DFT results

Compound  Symmetry  Case  lab value  Theory  Remark  Result
langasite-type Ba3Zn3(TeO6)(PO4)2  -  -  -  r²SCAN  -  B_0 88 GPa
cubic Sc2O3  -  fluorine–vacancy complex (F_O–V_O)  -  r²SCAN  -  E_rel (lowest found at r = 3.64 Å, q = +3, zero at the nearest pair) 0.06 eV; E_rel (lowest found at r = 3.99 Å, q = +3, zero at the nearest pair) 0.37 eV; E_rel (lowest found at r = 4.2 Å, q = +3, zero at the nearest pair) 0.33 eV; E_rel (lowest found at r = 4.24 Å, q = +3, zero at the nearest pair) 0.43 eV; E_rel (lowest found at r = 4.34 Å, q = +3, zero at the nearest pair) -0.04 eV; E_rel (lowest found at r = 4.48 Å, q = +3, zero at the nearest pair) -0.11 eV
hexagonal LaYMg6  P-6m2  -  -  r²SCAN  -  optical reflectivity R at 450 nm 58 %; optical reflectivity R at 550 nm 66 %; optical reflectivity R at 633 nm 65 %; optical reflectivity R at 650 nm 65 %
K2CaZrSe4  P2/m  -  -  r2SCAN+rVV10  -  root-mean-square displacement of zirconium atoms along a at 298 K 0.092 Å; rms displacement of Zr along the b axis at 298 K 0.096 Å; root-mean-square displacement of zirconium along the c axis at 298 K 0.097 Å; root-mean-square displacement of selenium atoms along a at 298 K 0.094 Å; rms displacement of Se along the b axis at 298 K 0.094 Å; root-mean-square displacement of selenium along the c axis at 298 K 0.094 Å
BaMgPdSn2  P4/nmm  -  -  r²SCAN  -  enthalpy of formation -0.68 eV per atom
rock-salt BaO  Fm-3m  -  shear modulus = 36.79 GPa (rock salt, 296 K, adiabatic, Hill average of single-crystal constants, ultrasonic pulse), Poisson's ratio = 0.297 (isotropic average of measured elastic constants), density = 6.02 g/cm³ (halite type), bulk modulus = 72 GPa (adiabatic)  r²SCAN  -  modulus of elasticity in shear 37.3 GPa; E-modulus 96.1 GPa; Poisson coefficient 0.29; calculated density 5.98 g cm⁻³; bulk modulus (K) 75.9 GPa; universal anisotropic index 0.04
tetragonal HfGa2Al  I-4m2  -  -  r²SCAN  -  absorption cross section per particle volume (C_abs/V) for a small sphere immersed in water, 400 to 700 nm 6.6 μm²/μm³; absorption cross section per particle volume (C_abs/V) for a small sphere immersed in water, 700 to 1350 nm 5.9 μm²/μm³
Sc2IrAg  Fm-3m  -  -  r²SCAN  -  V/N 18.0 Å³/atom
hexagonal BaNiO3  P63mc  -1.5% uniaxial strain along [11-20]  -  mBEEF  -  calculated bandgap energy 1.88 eV
tetragonal Rb2AgAuBr6  I4/mmm  -  -  r2SCAN+rVV10  -  m* of holes parallel to the (001) plane 0.30 m_e; m_h* (∥ c) 0.42 m_e
tetragonal MgCdSn2P4 (101) surface  I-4  top layer half a layer of P, then Mg, from the bulk band edges  -  HSE06  -  surface electron affinity (EA) 3.36 eV
orthorhombic GaPO4  C2221  -  -  r²SCAN  without LO-TO splitting  maximum zone-center phonon frequency (no LO-TO splitting) 1181 cm^-1